We ran r2SCAN with HSE06 band edges on a N self-interstitial (N_i) in wurtzite aluminum nitride (#186) and found that its zero-phonon energy for hole capture at a centre of charge -1 is 2.81 eV, its Franck–Condon shift for hole capture at charge -1 is 1.15 eV, its Eem (radiative h⁺ capture, initial charge -1) is 1.66 eV and its PL FWHM (300 K, hole capture, initial charge -1) is 0.73 eV.
We ran HSE on triclinic Pb2V2O5(SeO3)2 (#2) and found that its mean atomic volume is 14.4 A^3/atom. Experiment gives it a volume of 14.04 Å³/atom (293 K, diffraction).
We ran GGA-PBEsol on trigonal ordered Sc0.25In0.25Al0.5N (#156) (-1% uniaxial strain along [0001]) and found that its lowest q = 0 optical phonon frequency ν_opt (minus sign if imaginary) is 85.68 1/cm, its average ε∞ is 5.923 and its directionally averaged long-wavelength refractive index is 2.434.
When the (001) surface of CaRh2P2 (I4/mmm) (ending in P over 2 Rh) is calculated with r²SCAN, the vacuum work function is 4.80 eV.
When tetragonal Tl2HgSiSe4 (#121) is calculated with r2SCAN with spin–orbit coupling (remark: The undoped crystal's own electrons and holes change the coefficient by 10 μV/K or more up to 10¹⁸ per cm³ at 900 K, and the second set's often at heavier doping and lower temperature too. Those values hang on the gap, and on giving electrons and holes the same relaxation time. r2SCAN usually makes a gap too narrow. HSE06 gives these bands a gap of 1.10 eV), the undoped electrical conductivity over relaxation time along the a axis at 600 K is 0.00071 ×10¹⁸ per Ω m s, the undoped electrical conductivity over relaxation time along the a axis at 900 K is 0.023 ×10¹⁸ per Ω m s, the c-axis electrical conductivity per relaxation time σ/τ of the undoped material at 600 K is 0.00085 ×10¹⁸ per Ω m s and the c-axis electrical conductivity per relaxation time σ/τ of the undoped material at 900 K is 0.033 ×10¹⁸ per Ω m s.
When monoclinic SrTaF7 (#11) is calculated with r2SCAN with HSE06 band edges (remark: only lower bounds), the n-type doping limit (E_CBM − EF) is 0.43 eV.
When IrCo5Al6 (Cmmm) is calculated with WC, the mean density of states in a window of roughly ±0.4 eV centred on EF is 0.449 states/eV per atom.
We ran r²SCAN on sodalite-type Li4Be3(PO4)3Br and found that its largest phonon frequency in the Brillouin zone is 1163 1/cm, its phonon band centre is 532 1/cm, its Debye temperature θD from the average phonon frequency is 1020 K, its max. phononic bandgap width is 172 1/cm, its E_ZPE is 98.9 meV atom⁻¹ and its cv at 298 K is 0.835 J g⁻¹ K⁻¹.
We ran r²SCAN on tetragonal Zr3Pd4Bi4 (#121) (at 300 K) and found that its third-order force as a percentage of the second-order force for classical thermal displacements is 16, its percent 4-phonon contribution to τ⁻¹ of heat-carrying phonons is 4 and its coherences' conductivity κC as a percentage of total lattice thermal conductivity is 1.
When trigonal PaZrI6 (#162) is calculated with r2SCAN+rVV10 shifted to the HSE06 gap, the calculated energy difference ΔE (absorption onset minus band gap) is 0.38 eV, the direct absorption onset at α = 10 μm⁻¹ is 2.13 eV and the η_max of an ideal 0.5 μm thick solar cell (direct transitions only) is 22.1 %.
When a (100) slab of CaSn4Se6 (about 9 Å thick (on the ordered crystal's own axes), with Te for the outermost Se) is calculated with GGA-PBEsol, the vacuum work function is 4.90 eV.
We ran r2SCAN+rVV10 on stibnite antimony trisulfide (#62) and found that its elastic stiffness constant C11 is 33.2 GPa, its elastic stiffness constant C12 is 16.7 GPa, its elastic stiffness constant C13 is 12.9 GPa, its elastic stiffness constant C22 is 98.4 GPa, its elastic stiffness constant C23 is 26.2 GPa and its elastic stiffness constant C33 is 45.6 GPa.
We ran GGA-PBEsol on orthorhombic TaMoAuPt (#47) (remark: without LO-TO splitting) and found that its highest-frequency Γ mode without LO–TO splitting is 201 1/cm.
When Cs2Rb3AtO6 (C2/m) is calculated with r2SCAN with spin–orbit coupling, the valence-band spin splitting Δv is 0.00 meV, the α (VB spin splitting) is 0.00 eV Å, the conduction-electron spin splitting is 0.00 meV and the linear spin-splitting coefficient of the conduction band is 0.00 eV Å.
We ran r²SCAN on monoclinic TiW3P4 (#6) (remark: metallic, and in good metals electrons carry most of the heat) and found that its Pugh's ratio B/G is 1.61, its longitudinal acoustic velocity is 5.82 km/s, its transverse sound velocity is 3.40 km/s, its Debye sound velocity vD is 3.77 km/s, its T_Debye is 457 K and its κL,min is 1.2 W m⁻¹ K⁻¹.
We ran r²SCAN on TiTaRhAu (P4mm) and found that its shear modulus G is 71.5 GPa, its modulus of elasticity is 190 GPa, its transverse contraction ratio is 0.33, its crystal density is 13.5 g/cm³, its bulk modulus under hydrostatic loading is 189 GPa and its universal anisotropy index (5G_V/GR + KV/KR − 6) is 1.9.
We ran MACE-MPA-0 (machine-learned potential) on tetragonal Lu2NiAl4Si2 (#139) and found that its lowest q = 0 optical phonon frequency ν_opt (minus sign if imaginary) is 67.51 1/cm.
We ran SCAN on antifluorite lithium oxide and found that its B0 is 88 GPa. Measurements on it find a bulk modulus of 82 GPa (300 K, from elastic constants by inelastic neutron scattering).
We ran r2SCAN+rVV10 on Fd-3m SrPd2 (110)/C2/m Nb2Se (100) and found that its work of separation (WoS) is 2.00 J/m2, its shortest interatomic distance across the interface is 2.43 Å and its work function difference (SrPd2 minus Nb2Se) is -0.180 eV.
We ran r²SCAN on rhombohedral Ca2MgCu3 (#166) and found that its unscreened Drude plasma energy is 5.30 eV, its minimum Drude plasma frequency over polarization directions is 5.24 eV, its lowest plasmon energy is 10.62 eV, its −ε′/ε″ (633 nm) is 2.4, its total solar absorptance of an opaque surface is 22 % and its daylight transmission at 10 nm thickness is 53 %.
We ran r²SCAN on tetragonal Sr2PtGa4Sn2 (#139) and found that its Re εr at 633 nm wavelength is -3.3 and its imaginary relative permittivity (2nk) at 633 nm is 24.
We ran r²SCAN on tetragonal Hf2NbRh (#123) and found that its magnetization M is 0.00 μB/atom.
When V2O5 (Cc) is calculated with r2SCAN with spin–orbit coupling, the undoped Seebeck coefficient α at 900 K (scattering rate ∝ DOS) is -822 μV/K.
We ran r2SCAN+rVV10 on chalcopyrite lithium indium telluride and found that its B0 is 28 GPa.
We ran r²SCAN on orthorhombic Mg8B5N10I (#74) and found that its shear modulus G is 27.1 GPa, its modulus of elasticity is 73.1 GPa, its transverse contraction ratio is 0.35, its crystal density is 2.42 g/cm³, its bulk modulus under hydrostatic loading is 77.9 GPa and its universal anisotropy index (5G_V/GR + KV/KR − 6) is 1.7.
We ran r²SCAN on a neutral Pt-on-Au antisite (Pt_Au) in trigonal Y3Pt2Au3 (#157) (24-atom cell) and found that its mean density of states in a window of roughly ±0.4 eV centred on EF is 0.512 states/eV per atom.
When orthorhombic CrOF (#59) is calculated with r2SCAN+U+rVV10, the E_above_hull is 43 meV atom⁻¹ and the crystal density is 4.50 g/cm³.
We ran r²SCAN on CaPd4Al3 (R-3m) and found that its principal component of the electric field gradient at the calcium site is -1.63 ×10²¹ V/m², its EFG asymmetry parameter η at the Ca site is 0.00, its Ca quadrupolar coupling constant CQ (absolute value) is 1.61 MHz and its highest ν_NQR(Ca) is 0.345 MHz.
We ran r²SCAN on monoclinic EuTiO3Cl (#12) and found that its effective mass of holes in the b direction is 4.1 m_0, its mh* (27° from c*) is 4.3 m_0 and its hole mass 27° off the a-axis is 12 m_0.
When the Fm-3m YSb (100)/I4/mcm KN3 (001) interface is calculated with r2SCAN+rVV10 with HSE06 band edges (remark: this method failed a lab check: a barrier's change between two metals on one substrate), the ΦBn is 1.86 eV and the ΦBp is 3.66 eV.
We ran r2SCAN+rVV10 on trigonal CsNi2Se3 (#164) and found that its E_above_hull is 14 meV atom⁻¹, its cohesive energy is 3.78 eV atom⁻¹ and its crystal density is 5.33 g/cm³.
We ran AM05 on trigonal CsTlZrF6 (#149) and found that its average ε∞ is 2.195, its directionally averaged long-wavelength refractive index is 1.482 and its refractive index difference ne − no is -0.092.